Simulation summary

When CoIrAsO6 [P-31c, trigonal] is calculated with r2SCAN+U, the magnitude of the As quadrupole coupling constant is 20.5 MHz, the frequency of the uppermost As NQR line is 10.3 MHz, the EFG V_zz (O) is -10.1 ×10²¹ V/m², the EFG asymmetry parameter η at the O site is 0.45, the magnitude of the O quadrupole coupling constant is 6.25 MHz and the frequency of the uppermost O NQR line is 1.81 MHz.
We ran r2SCAN meta-GGA on Ti5Ru4Cu [P4/mmm, tetragonal] and found that its unscreened free-carrier plasma energy ħω_p is 3.62 eV, its smallest principal Drude plasma energy ħω_p is 2.96 eV, its energy of the lowest plasmon mode is 11.57 eV, its solar absorptance α_s (opaque) is 44 %, its luminous transmittance of a 10 nm thick film is 14 % and its width of the hyperbolic frequency range is 0.00 eV.
We ran r2SCAN with HSE06 band edges on a Si substitutional on B in BaAl(BO3)F2 [P-62c, hexagonal] and found that its no. of unpaired electrons for defect charge +1 is 0.00, its no. of unpaired electrons for defect charge -1 is 0.00, its no. of unpaired electrons for defect charge -2 is 1 and its no. of unpaired electrons for defect charge -3 is 0.00.
We ran r2SCAN+rVV10 on tetragonal PaAs2(001) deposited on cubic SrS(100) (remark: this method failed a lab check: work of separation) and found that its work of separation is 0.43 J m-2.
We ran r2SCAN meta-GGA on Rb4BaSi3O9 [Ama2, orthorhombic] and found that its Rb 4p PDOS per atom integrated over occupied states is 6.0, its VBM-referenced center of mass of the occupied Rb 4p partial DOS is -9.21 eV, its Ba 5p PDOS per atom integrated over occupied states is 5.9, its VBM-referenced center of mass of the occupied Ba 5p partial DOS is -10.44 eV, its Si 3p PDOS per atom integrated over occupied states is 1.0 and its VBM-referenced center of mass of the occupied Si 3p partial DOS is -3.92 eV.
When La3CoBi [Pnma, orthorhombic] is calculated with r2SCAN+rVV10, the average Bader volume of La is 26.6 Å3, the average Bader volume of Co is 26.3 Å3 and the average Bader volume of Bi is 44.3 Å3.
We ran r2SCAN meta-GGA on Ba12Sr3Ca [P4/mmm, tetragonal] and found that its modulus of hydrostatic compression is 9.7 GPa.
When Cs7Au5O2 [Immm] is calculated with r2SCAN meta-GGA, the average Cs Bader charge is 0.78 e, the average Au Bader charge is -0.60 e and the average O Bader charge is -1.24 e.
We ran r2SCAN+rVV10 on GeSe [R-3m, rhombohedral] and found that its G is 22.4 GPa, its E is 54.7 GPa, its Poisson's ratio is 0.22, its ρ is 5.28 g/cm³, its modulus of hydrostatic compression is 26.0 GPa and its universal anisotropy index A^U is 3.3. Experiment gives GeSe (Pnma) a bulk modulus of 37.9 GPa. Experiment gives GeSe (orthorhombic, Pnma) a density of 5.56 g/cm³.
When K2TaI2Br4 [P-1, triclinic] is calculated with HSE06 hybrid DFT, the magnitude of the largest Ta magnetic moment within atomic spheres is 0.60 μB.
When BaSr2RuO5 [Immm, orthorhombic] is calculated with r2SCAN meta-GGA, the single-crystal elastic constant C11 is 271 GPa, the single-crystal elastic constant C12 is 49.0 GPa, the single-crystal elastic constant C13 is 65.9 GPa, the single-crystal elastic constant C22 is 203 GPa, the single-crystal elastic constant C23 is 66.6 GPa and the single-crystal elastic constant C33 is 234 GPa.
We ran r2SCAN+U on orthorhombic GdMn2O5 (T = 300 K) and found that its lattice thermal conductivity is 11 W/(m K), its lattice thermal conductivity without isotope scattering is 12 W/(m K), its lattice thermal conductivity at a crystallite size of 100 nm is 5.9 W/(m K), its thermal diffusivity due to phonons is 4.1 mm²/s, its volumetric specific heat at constant volume is 2.75 MJ/(m³ K) and its specific-heat-weighted anharmonic phonon linewidth in percent of frequency is 1.0.
We ran r2SCAN meta-GGA on Pt13Cu19 [Fm-3m] and found that its average volume per atom is 13.1 Å³/atom.
When a Nb substitutional on Zr in Zr2N2Se [P63/mmc, hexagonal] is calculated with HSE06 hybrid DFT, the transition level ε(1+/0) measured from the VBM is 1.14 eV and the transition level ε(1+/0) measured down from the CBM is 0.01 eV.
We ran r2SCAN meta-GGA on ScFeAl4 [Pmma, orthorhombic] and found that its product of resistivity and electron mean free path along the least favourable axis is 35.8 ×10⁻¹⁶ Ω m².
When an O vacancy in Li2PdO2 [Immm, orthorhombic] is calculated with DD-RSH-CAM, the transition level ε(1+/0) measured from the VBM is 1.40 eV, the transition level ε(1+/0) measured down from the CBM is 3.45 eV, the transition level ε(0/1-) measured from the VBM is 3.24 eV and the transition level ε(0/1-) measured down from the CBM is 1.61 eV.
We ran DFT (PBEsol) on CsLaSTe [R3m, rhombohedral] and found that its calculated VBM–CBM gap is 1.51 eV.
We ran HSE06 hybrid DFT on NaBi4Mg2O4F9 [I4/mmm, tetragonal] and found that its calculated direct gap E_g^dir is 4.46 eV and its ρ is 7.22 g/cm³.
We ran r2SCAN+rVV10 on NaLiAl2Te4 [I-4, tetragonal] and found that its E_form is -0.80 eV atom⁻¹.
We ran r2SCAN meta-GGA on filled skutterudite SrRu4P12 and found that its EFG V_zz (Sr) is 0.00 ×10²¹ V/m², its EFG V_zz (Ru) is 8.47 ×10²¹ V/m², its EFG asymmetry parameter η at the Ru site is 0.00, its magnitude of the Ru quadrupole coupling constant is 94.2 MHz, its frequency of the uppermost Ru NQR line is 28.3 MHz and its EFG V_zz (P) is -4.88 ×10²¹ V/m².
When Cs2KGaCl6 [Fm-3m, cubic] is calculated with r2SCAN+rVV10, the electron effective mass m* is 0.61 m_e.
When rorisite (CaClF) is calculated with r2SCAN meta-GGA, the lattice vibrational free energy at 50 K is 39 meV atom⁻¹, the lattice vibrational free energy at 100 K is 37 meV atom⁻¹, the lattice vibrational free energy at 200 K is 23 meV atom⁻¹, the lattice vibrational free energy at 298 K is -1 meV atom⁻¹, the lattice vibrational free energy at 600 K is -116 meV atom⁻¹ and the lattice vibrational free energy at 1000 K is -328 meV atom⁻¹.
When La2Si2As2P3H [P21, monoclinic] is calculated with HSE06 hybrid DFT, the calculated VBM–CBM gap is 0.88 eV.
When Ti4ZnN2 [Cmcm] is calculated with r2SCAN meta-GGA, the net spin moment is 0.00 Bohr magnetons per atom.